{"compound": "AlSeBr7", "space_group": "Pc", "method": "r2SCAN+rVV10", "mean atomic volume [Å³ per atom]": 33.5, "observed": "volume = 34.65 Å³/atom (diffraction)"}
{"compound": "GaAl3P2Bi2", "space_group": "R3m", "method": "MACE-MPA-0 (machine-learned potential)", "mean atomic volume [Å³ per atom]": 26.3}
{"compound": "K2TlTiBr6", "space_group": "P-1", "method": "r2SCAN+U+rVV10", "mean atomic volume [Å³ per atom]": 34.0}
{"compound": "hexagonal Co2Ge", "method": "PBEsol", "mean atomic volume [Å³ per atom]": 11.1}
{"compound": "Au4Zn3In", "space_group": "Pmma", "method": "r2SCAN", "mean atomic volume [Å³ per atom]": 16.7}
{"compound": "Fr2Li3Br5", "space_group": "C2/m", "method": "r2SCAN+D3(BJ)-ATM", "mean atomic volume [Å³ per atom]": 31.7}
{"compound": "SnCl2", "space_group": "C2/m", "method": "rVV10", "mean atomic volume [Å³ per atom]": 27.7, "observed": "SnCl2 (Pnma): volume = 26.49 Å³/atom (diffraction)"}
{"compound": "Ca3Au2AgTl3", "space_group": "P-62m", "system": "-1.5% biaxial strain in the (0001) plane", "method": "MACE-MPA-0 (machine-learned potential)", "mean atomic volume [Å³ per atom]": 25.3}
{"compound": "Tl2La2PaS6", "space_group": "C2/m", "method": "r2SCAN+rVV10", "mean atomic volume [Å³ per atom]": 30.5}
{"compound": "Ca3NF3", "space_group": "Pm-3m", "method": "r2SCAN+rVV10", "mean atomic volume [Å³ per atom]": 15.4}
{"compound": "Ba2FeCu3Ga10", "space_group": "Cm", "system": "at 7.5 GPa", "method": "PET-OMAD-S (machine-learned potential)", "mean atomic volume [Å³ per atom]": 16.6}
{"compound": "KCuMoCl6", "space_group": "C2/c", "method": "r2SCAN+U+rVV10", "mean atomic volume [Å³ per atom]": 26.4}
{"compound": "NaI", "space_group": "P6_3/mmc", "method": "r2SCAN", "mean atomic volume [Å³ per atom]": 41.1, "observed": "NaI (Fm-3m): volume = 33.90 Å³/atom (diffraction)"}
{"compound": "InCrTeO6", "space_group": "P-31c", "method": "r2SCAN+U", "mean atomic volume [Å³ per atom]": 11.4}
{"compound": "IrMn", "space_group": "P4/mmm", "method": "r2SCAN", "mean atomic volume [Å³ per atom]": 13.7, "observed": "volume = 13.53 Å³/atom (diffraction)"}
{"compound": "Zr2S3", "space_group": "C2/m", "method": "r2SCAN", "mean atomic volume [Å³ per atom]": 20.5}